DFT results

Task: estimate the r²SCAN+U result for triclinic LiVO(PO4) (lithium vanadyl phosphate) (P1).
Answer: largest atomic moment 0.74 μB, magnetisation 0.00 T and lead of parallel spins over the best other order -1 meV per magnetic atom

Task: estimate the HSE06 result for trigonal Bi2Sn5I10 (P-3m1).
Answer: theoretical least direct gap 0.81 eV

Task: estimate the GW (G₀W₀@PBE) result for rock-salt strontium telluride (Fm-3m).
Answer: theoretical band gap 2.74 eV
As measured, SrTe (Fm-3m) has a smallest direct gap of 3.6 eV (optical spectroscopy).

Q: What does r²SCAN+rVV10 give for rhombohedral YBrF2 (R-3m)?
A: The free path beyond which half of the heat is carried at 300 K by the Boltzmann equation in r2SCAN is 10.3 nm, the mean lattice thermal conductivity with one isotope of each element at 300 K by the Boltzmann equation in r2SCAN is 2.12 W/(m K), the share of the heat-carrying phonons' scattering that is by four-phonon collisions at 300 K by the Boltzmann equation in r2SCAN is 10 % and the lattice thermal conductivity in r2SCAN with dispersion forces at 300 K in the best direction is 2.7 W/(m K).

Task: estimate the r²SCAN+U result for trigonal VTcCl6 (P31m).
Answer: density 2.89 g/cm³ and energy above competing phases -41 meV/atom

Task: estimate the r²SCAN result for Nb3Al (Immm) (on the lattice of Mo3Al).
Answer: mean distance to the nearest neighbour 2.663 Å and mean distance from the Nb site to its first shell of neighbours 2.847 Å

Q: What does r²SCAN give for monoclinic MoCr3O8 (Pm)?
A: The density of states within about 0.4 eV of the Fermi level is 0.310 states/eV per atom, the spin polarisation near the Fermi level is 70.40 % and the largest spin moment on one atom is 2.174 μB.

Task: estimate the r²SCAN result for tetragonal Sr5HgGe2 (I4/mcm) (spin polarisation off).
Answer: formation energy -0.58 eV/atom

Task: estimate the PBEsol+D3 result for tetragonal LaOCl (lanthanum oxychloride) (P4/nmm) (pressure: 3 GPa).
Answer: theoretical smallest direct gap 3.782 eV

Task: estimate the PBEsol result for CuAu-ordered GaAlN2 (P-4m2) (+1.6% biaxial strain in the (001) plane).
Answer: strain normal to the (001) plane -1.834 %

Q: What does PBEsol give for c-boron phosphide (biaxial ε_∥ = -1.5%, (001) plane)?
A: The mean electronic relative permittivity is 9.308, the long-wavelength refractive index (mean over directions) is 3.051 and the birefringence (extraordinary less ordinary index) is 0.056.
Experiment gives unstrained BP (zincblende, F-43m) an electronic permittivity of 8.6 and a refractive index of 3.1 (300 K).

Q: What does r²SCAN give for tetragonal TaTiC2 (P-4m2)?
A: The volume is 13.5 Å³/atom.

Task: estimate the r²SCAN result for orthorhombic SrHg2 (Imma).
Answer: formation energy -0.56 eV/atom

Task: estimate the PBE result for half-Heusler zirconium nickel tin.
Answer: formation energy -0.69 eV/atom

Task: estimate the r²SCAN result for rhombohedral DyMg5CuAg3 (R3m).
Answer: formation energy -0.16 eV/atom

Task: estimate the r²SCAN result for tetragonal SnSb3 (P-4m2).
Answer: formation energy 0.14 eV/atom

Q: What does SevenNet-0 (machine-learned potential) give for Pt3Bi2Se2 (I213) (+1% uniaxial strain along [110])?
A: The energy relative to the unstrained cell is -3.004 meV/atom and the uniaxial stress, positive in tension is 0.331 GPa.

Q: What does PW91 give for tetragonal InGaB2N4 (I-4)?
A: The hole mass (harmonic mean over directions) is 1.108 m_e.

Task: estimate the HSE06 result for vacancy-ordered double perovskite Rb2PdBr6 (Fm-3m).
Answer: theoretical band gap 1.25 eV

Q: What does r²SCAN+rVV10 give for La3RuI3 (P-31m)?
A: The volume is 37.4 Å³/atom.
Experimentally, La3RuI3 (P21/m) has a volume of 36.19 Å³/atom (293 K, diffraction).

Task: estimate the PBEsol result for rhombohedral AlZrC2 (R-3m).
Answer: density of states within about 0.2 eV of the Fermi level 0.577 states/eV per atom, mean Fermi velocity 4.409 10⁵ m/s, shear modulus (Hill average) 84.63 GPa, Young's modulus (Hill average) 223.1 GPa, elastic constant C11 380.9 GPa and elastic constant C12 129.4 GPa

Task: estimate the HSE06 result for tetragonal ordered Sc0.5Al0.5N (P-4m2).
Answer: theoretical smallest direct gap 4.191 eV

Q: What does LDA give for beta-brass (CuZn) (Pm-3m)?
A: The elastic constant C44 is 104.4 GPa, the Drude plasma energy (mean over directions) is 9.941 eV, the resistivity times mean free path, ρλ (mean over directions) is 6.893 10⁻¹⁶ Ω m² and the Poisson's ratio (Hill average) is 0.382.
As measured, it has a C44 of 82.2 GPa (beta-brass, single crystal, 298 K, ultrasonic pulsing) and a Poisson's ratio of 0.356 (298 K, adiabatic, Hill average of single-crystal elastic constants, ultrasonic).

Q: What does LDA give for rock-salt niobium carbide (+1.5% uniaxial deformation along [001])?
A: The volume is 11.0 Å³/atom.
Experiment gives unstrained NbC (Fm-3m) a volume of 11.16 Å³/atom (diffraction).

Task: estimate the HSE06 result for Cs2BiF5 (P4/mmm).
Answer: theoretical band gap 4.44 eV

Task: estimate the PBE result for cubic CaAg3 (Pm-3m).
Answer: volume 21.2 Å³/atom

Task: estimate the r²SCAN result for Ba4Sn3SiO12 (Im-3m).
Answer: formation energy -2.53 eV/atom

Q: What does r²SCAN+rVV10 give for orthorhombic BiBr (bismuth monobromide) (Pnma)?
A: The density is 6.95 g/cm³ and the cohesive energy is 2.47 eV/atom.

Q: What does r²SCAN give for the (10-10) surface of Hf2Pt5Au (P-62m)?
A: The surface energy is 1.96 J/m2.

Task: estimate the r²SCAN result for LaMgAlO4 (I4mm).
Answer: density 5.21 g/cm³ and cohesive energy 6.12 eV/atom

Task: estimate the r²SCAN+rVV10 result for KCu8Se8 (Cmmm).
Answer: states at Fermi level 0.61 per eV per atom

Q: What does LDA give for HgBeS2 (P3m1)?
A: The hole mass (harmonic mean over directions) is 0.312 m_e.